SCAN+rVV10 run on C18H10Cl2N2O4 (P21/c) finished: volume = 9.6 Å³/atom [measured: volume 10.73 Å³/atom (300 K, diffraction)]
PBE+D3 run on hexagonal Si2Y finished: volume = 18.4 Å³/atom [measured: volume 17.71 Å³/atom (diffraction)]
rev-vdW-DF2 run on Sr2CdCl6 (P-31m), at 1.5 GPa finished: volume = 27.5 Å³/atom
DFT-PBEsol run on AgAu4Ca2Sn3 (#115) finished: volume = 22.8 Å³/atom
DFT (r2SCAN) run on Zr2MnCoSi2 (P21/m) finished: volume = 15.5 Å³/atom
DFT-PBEsol run on ordered ScAuSn0.5Ge0.5 (#115) finished: volume = 21.0 Å³/atom
hybrid DFT (HSE06) run on CdIr2Y2 (#71) finished: volume = 21.4 Å³/atom
r2SCAN+D3(BJ) run on Al2Ca2O5 (#46) finished: volume = 11.2 Å³/atom
DFT (r2SCAN) run on La2PtGe (P21/m) finished: volume = 26.8 Å³/atom
DFT (r2SCAN) run on KLiSO4 (P31c) finished: volume = 14.1 Å³/atom [measured: KLiSO4 (P63): volume 14.12 Å³/atom (diffraction)]
optB86b-vdW run on In3Mg5 (#65) finished: volume = 22.7 Å³/atom
r2SCAN+rVV10 run on NO5Ta (#87) finished: volume = 15.1 Å³/atom
DFT-PBEsol run on AgBC4N4 (#215) finished: volume = 18.4 Å³/atom
DFT (r2SCAN) run on Ge0.929Zr0.071O2 (#136), random substitutional alloy finished: volume = 9.6 Å³/atom
PET-MAD-S 1.6 (machine-learned potential) run on ordered Ga0.5Al0.5Sb (#122) finished: volume = 29.2 Å³/atom
DFT-PBEsol run on ordered Ba0.5Sr0.5O4 (#5) finished: volume = 12.9 Å³/atom
DFT (r2SCAN) run on W2Ru5Ni (Amm2), -1% biaxial strain in the (001) plane finished: volume = 13.5 Å³/atom
hybrid DFT (HSE06) run on ordered AlP0.6Sb0.4 (#160), -1.5% biaxial strain parallel to (10-10) finished: volume = 23.3 Å³/atom
PET-OMat-S (machine-learned potential) run on Co2In2Pd3 (#12), +1.5% biaxial strain parallel to (100) finished: volume = 15.8 Å³/atom
DFT (r2SCAN) run on TaTi2Zn6 (#191) finished: volume = 15.0 Å³/atom
DFT (r2SCAN) run on BaFO4Ru (#2) finished: volume = 16.6 Å³/atom
optB88-vdW run on HfSn2S6 (R-3) finished: volume = 23.5 Å³/atom
r2SCAN+rVV10 run on Cu4IrNb (#216) finished: volume = 12.5 Å³/atom
CHGNet 0.3.0 (machine-learned potential) run on As2EuMg2 (#164), -1% biaxial strain parallel to (0001) finished: volume = 24.5 Å³/atom